- PtSrBaO₃ [#12]: PBEsol mean atomic volume 16.0 Å³ per atom
- CaSe [#194]: PET-OMat-S (machine-learned potential) mean atomic volume 26.9 Å³ per atom
- Ca₅GeBr₁₂ [#12]: r²SCAN+rVV10 mean atomic volume 31.7 Å³ per atom
- ZnAgPO₄ [#4]: r²SCAN mean atomic volume 13.2 Å³ per atom [measured: ZnAgPO4 (P21/c): volume = 14.08 Å³/atom (296 K, diffraction)]
- LaAg2Ga2 [I4/mmm]: PBEsol mean atomic volume 20.4 Å³ per atom
- Au₄Ag₄Ca [#139]: r²SCAN mean atomic volume 18.4 Å³ per atom
- SnCa₃F₂ [#63], at 1 GPa: HSE06 mean atomic volume 22.7 Å³ per atom
- SrH2Se2 [C2/m]: HSE06+D3(BJ) mean atomic volume 23.2 Å³ per atom
- CaScBi [I4/mmm]: r²SCAN+rVV10 mean atomic volume 28.6 Å³ per atom
- Li₃PSe₄ [#31], -0.8% biaxial strain parallel to (010): PET-MAD-S 1.6+D3(BJ) (machine-learned potential) mean atomic volume 22.2 Å³ per atom
- Ra₂BrCl₃ [#115]: r²SCAN+rVV10 mean atomic volume 36.2 Å³ per atom
- Pd₂B [#58], uniaxial [010] strain of -0.8%: PET-OMat-S (machine-learned potential) mean atomic volume 12.9 Å³ per atom [measured: unstrained Pd2B (Pnnm): volume = 12.47 Å³/atom (diffraction)]
- AgFrCl₄ [#15]: r²SCAN+rVV10 mean atomic volume 30.4 Å³ per atom
- GaInZn₃N₄ [#1]: r²SCAN mean atomic volume 13.2 Å³ per atom
- InTiBr₆ [#148]: SevenNet-l3i5 (machine-learned potential) mean atomic volume 30.1 Å³ per atom
- Zn₆ZrY₂ [#191]: r²SCAN mean atomic volume 18.8 Å³ per atom
- BaAgCu2F8 [I-4]: r²SCAN+U mean atomic volume 13.4 Å³ per atom
- Zr4Mo3 [P6/mmm]: r²SCAN mean atomic volume 19.6 Å³ per atom
- NbMo3B4 [Amm2]: r²SCAN mean atomic volume 10.6 Å³ per atom
- Rh₂ZrHfAs₂ [#160]: LDA mean atomic volume 17.9 Å³ per atom
- ZnGd₆Si₂S₁₄ [#143]: r²SCAN mean atomic volume 21.2 Å³ per atom
- IrZrSi [#62]: r²SCAN mean atomic volume 16.0 Å³ per atom
- Cs2(N3)Cl [P4/mbm]: r²SCAN+rVV10 mean atomic volume 25.2 Å³ per atom
- Nb₂Pb₃O₈ [#166]: HSE06 mean atomic volume 16.3 Å³ per atom